Task: estimate the r2SCAN+rVV10 result for monoclinic MgPTe₃ (C2/m, no. 12).
Answer: elastic constant (C46) -1.1 GPa

Measurements on C2N4O4S3 (C2/c) find a volume of 15.61 Å³/atom (293 K, diffraction).
Q: What does HSE06+D3 give for monoclinic C₂N₄O₄S₃ (C2/c, no. 15)?
A: The volume is 16 Å³/atom.